formula & symmetry & case & theory & remark & result & experiment \\
\hline
strontium palladium platinum germanide Sr$_{2}$Pd$_{4}$PtGe$_{3}$ & P$\bar{4}$m2, #115 & - & r²SCAN & - & average Sr Bader charge 1.42 e; average Pd Bader charge -0.57 e; average Pt Bader charge -0.72 e; average Ge Bader charge 0.06 e & - \\
barium iron americium oxide BaFe$_{2}$AmO$_{5}$ & P4/mmm, #123 & - & r2SCAN+U & - & free-carrier plasma frequency 1.43 eV; rms Fermi velocity ⟨v_F²⟩^(1/2) 3.87 ×10⁵ m/s; ρλ 103 ×10⁻¹⁶ Ω m²; min. plasma freq. 0.28 eV; maximum Drude plasma frequency 2.44 eV; product of bulk resistivity and mean free path (ρ$_{0λ}$) along the optimal axis 35.2 ×10⁻¹⁶ Ω m² & - \\
calcium gallium tantalum oxide CaGaTaO$_{5}$ & C2/c, #15 & electrons & r2SCAN with spin–orbit coupling & - & Seebeck coefficient α for a doping density of 1e+18/cm³ at 300 K -489 uV/K; Seebeck coefficient α for a doping density of 1e+19/cm³ at 300 K -294 uV/K; Seebeck coefficient α for a doping density of 1e+20/cm³ at 300 K -126 uV/K; Seebeck coefficient α for a doping density of 1e+21/cm³ at 300 K -65 uV/K & - \\
Mo$_{3}$Ba gate electrode on a-Al$_{2}$O$_{3}$ & - & - & r2SCAN with HSE06 band edges & a learned potential made the glass; doubtful & hole barrier height 4.97 eV & - \\
Ir3Pb on amorphous ZrO2 & - & - & r2SCAN with HSE06 band edges & a learned potential made the glass; doubtful & hole barrier height 3.49 eV & - \\
ordered AgSe$_{0.5}$S$_{1.5}$ & Cc, #9 & - & r²SCAN & - & second-order elastic constant C$_{46}$ -5.3 GPa & - \\
RhBa$_{4}$SbO$_{8}$ & Cmmm, #65 & at T = 300 K & r²SCAN & - & a-axis κ$_{ph}$ within one 100 nm crystallite 3.3 W/mK; lattice thermal conductivity along the b axis within a single 100 nm grain 1.9 W/mK; intragrain lattice thermal conductivity along c for a grain size of 100 nm 3.1 W/mK & - \\
LiHgPO4 & P-42_1m & T = 300 K & r2SCAN+rVV10 & - & frequency ω at which the normalized cumulative κ$_{L}$ reaches 50% 50 cm-1; frequency ω at which the normalized cumulative κ$_{L}$ reaches 90% 142 cm-1 & - \\
bismuth nickel indium sulfide BiNiIn$_{2}$S$_{6}$ & P2$_{1}$/m, #11 & - & r2SCAN+rVV10 & - & number of electrons in occupied 6s states per Bi atom 1.9; mean energy of the filled bismuth 6s states measured from the valence band edge -10.08 eV; number of electrons in occupied 6p states per Bi atom 2.2; number of electrons in occupied 3d states per Ni atom 8.5; mean energy of the filled nickel 3d states measured from the valence band edge -2.36 eV; number of electrons in occupied 5s states per In atom 0.9 & - \\
La7Ni8InO16(O2)8 & P1 & - & r2SCAN+U & - & shear modulus 46 GPa; elastic modulus (E) 120 GPa & - \\
AlYCO & P6$_{3}$mc, #186 & - & r²SCAN & signs depend on the cell's orientation & SHG coefficient d$_{33}$ -30.1 pm/V; SHG coefficient d$_{31}$ 15.3 pm/V & - \\
magnesium zirconium oxide MgZrO$_{3}$ & Pnma, #62 & - & r²SCAN & - & B/G ratio 1.90; longitudinal acoustic velocity 7.92 km s⁻¹; transverse elastic wave velocity v$_{t}$ 4.40 km s⁻¹; average sound velocity 4.90 km s⁻¹; θ$_{D}$ 648 K; glass limit of κ$_{lat}$ 1.8 W/mK & - \\
Sr2PtAg & Amm2 & - & r²SCAN & - & minimum platinum–silver bond distance d$_{min}$ 2.83 Å; minimum strontium–silver bond distance d$_{min}$ 3.21 Å; minimum strontium–platinum bond distance d$_{min}$ 3.25 Å & - \\
yttrium iridium boride YIrB & I4$_{1}$md, #109 & - & r²SCAN & - & magnetic moment 0.0 μB per atom & - \\
AlGaGeO$_{5}$ & P$\bar{1}$, #2 & non-spin-polarized & r2SCAN+U & - & calculated energy band gap 4.1 eV & - \\
bixbyite In$_{2}$O$_{3}$ & - & P substitutional on O & HSE & further charges may be stable & E(3+/+) - E$_{VBM}$ 2.15 eV; E$_{CBM}$ - E(3+/+) 0.45 eV; E(+/0) - E$_{VBM}$ 2.57 eV; E$_{CBM}$ - E(+/0) 0.03 eV & - \\
La-Co-Ag compound LaCoAg & Pmma, #51 & - & r²SCAN & - & 5d-projected local density of states at the Fermi level per eV per lanthanum atom 0.60; 4f-projected local density of states at the Fermi level per eV per lanthanum atom 0.065; 3d-projected local density of states at the Fermi level per eV per cobalt atom 0.54; 4d-projected local density of states at the Fermi level per eV per silver atom 0.027 & - \\
titanium oxide Ti$_{3}$O$_{5}$ & P$\bar{1}$, #2 & - & r2SCAN+U & not an altermagnet & current spin polarization along the optimal direction 0.00 %; maximum altermagnetic spin splitting 0.00 eV; mean altermagnetic spin-splitting energy ⟨ΔE⟩ 0.000 eV & - \\
Ca$_{5}$B$_{3}$O$_{9}$F & Cm, #8 & N substitutional on O, Wyckoff site 4b, x = 0.43, y = 0.23, z = 0.24 & r2SCAN with HSE06 band edges & - & ZPL (e⁻ capture at q = 0) 3.35 eV; Franck–Condon shift for electron capture at charge 0 1.47 eV; ⟨ħω⟩ (e⁻ capture, initial q = 0) 73 meV; classical ΔE$_{b}$ for nonradiative electron capture at charge 0 0.60 eV; PL band maximum ħω_max for radiative capture of a CBM electron in charge state 0 1.88 eV; luminescence band width at 300 K for capture of an electron by the defect with charge 0 0.82 eV & - \\
PbAg$_{2}$SeTe$_{2}$ & Cmc2$_{1}$, #36 & - & PET-MAD-S 1.6 (machine-learned potential) & - & Hill-averaged shear modulus G$_{H}$ 7.08 GPa; Young's modulus E in the Hill approximation 20.05 GPa; VRH Poisson's ratio 0.416; longitudinal wave speed c$_{L}$ in a polycrystal 2.766 km s⁻¹; polycrystalline shear wave velocity 1.050 km s⁻¹; θ$_{D}$ from the mean sound velocity 111.0 K & - \\
Sn5S2SeTe2 & R-3m & at 8 GPa & r²SCAN & - & volume 25 A^3/atom & - \\
SbTeI & P3m1, #156 & orbitals: I Sb Te & r2SCAN+rVV10 & - & calculated smallest direct bandgap minus fundamental bandgap of an isolated layer 0.28 eV; isolated-layer ionization energy IE (work function if metallic) 5.53 eV; vacuum level difference across the freestanding monolayer 0.50 eV; calculated band gap shift of the free-standing single layer relative to the bulk 0.42 eV; total magnetic moment per area of an isolated single layer 0 μB per nm² & - \\
Zr-Ta-Mo-Ir compound ZrTaMoIr & F$\bar{4}$3m, #216 & - & r²SCAN & - & minimum tantalum–iridium bond distance d$_{min}$ 2.81 Å; minimum tantalum–molybdenum bond distance d$_{min}$ 2.81 Å; minimum zirconium–molybdenum bond distance d$_{min}$ 2.81 Å & - \\
Ba-Ca-Bi compound BaCaBi$_{3}$ & Pnna, #52 & - & r2SCAN+rVV10 & - & nearest-neighbour spacing d(Bi–Bi) 3.24 Å; minimum calcium–bismuth bond distance d$_{min}$ 3.27 Å; minimum barium–bismuth bond distance d$_{min}$ 3.54 Å & - \\
KZnScCl6 & P-31c & - & r2SCAN+rVV10 & - & in-plane (ab) hole effective mass 4.2 m₀ & - \\
Ni-Pd-Ga compound NiPdGa$_{2}$ & P2$_{1}$, #4 & - & r²SCAN & - & second-order elastic constant C$_{44}$ 59.6 GPa; second-order elastic constant C$_{55}$ 56.6 GPa; second-order elastic constant C$_{66}$ 56.9 GPa; second-order elastic constant C$_{15}$ -4.6 GPa; second-order elastic constant C$_{25}$ 2.4 GPa; second-order elastic constant C$_{35}$ -6.3 GPa & - \\
Y-Hg compound YHg$_{3}$ & P6$_{3}$/mmc, #194 & - & PBEsol with spin–orbit coupling & - & superconducting energy gap 0.19 meV; relative spread of the superconducting gap 16 %; London magnetic penetration depth 52 nm; coherence length ξ 430 nm; renormalized Sommerfeld coefficient γ$_{0}$(1 + λ$_{ep}$) 7.7 mJ/(K² mol of formula units); spin-summed density of states at the Fermi energy 0.50 per eV per atom & - \\
strontium magnesium sulfide SrMg$_{2}$S$_{3}$ & P$\bar{3}$m1, #164 & N substitutional on S, 2d site at (1/3, 2/3, 0.8) & r2SCAN with HSE06 band edges & - & unpaired-spin count for q = +3 2; unpaired-spin count for q = +2 1; unpaired-spin count for q = +1 0.00; unpaired-spin count for q = 0 1; unpaired-spin count for q = -1 0.00 & - \\
Pb2VO4 & I4/mmm & on the lattice of Ba2VO4 & HSE03 & - & calculated energy band gap 1.7 eV & - \\
AlH3 & R-3c & - & r²SCAN & - & B/G ratio 0.78; longitudinal acoustic velocity 8.33 km s⁻¹; transverse elastic wave velocity v$_{t}$ 5.73 km s⁻¹; average sound velocity 6.24 km s⁻¹; θ$_{D}$ 916 K; glass limit of κ$_{lat}$ 2.7 W/mK & - \\
rock-salt RbCl & - & - & r2SCAN+rVV10 & - & E$_{form}$ -2.3 eV/atom & formation enthalpy = -430.5 kJ/mol (298 K, thermochemical table) \\
Rh-Pt-Al compound Rh$_{4}$PtAl$_{5}$ & P4/mmm, #123 & - & r²SCAN & - & D(E$_{F}$) with spin-orbit interaction 0.38 per eV per atom; atomisation energy per atom including spin-orbit effects 5.52 eV/atom & - \\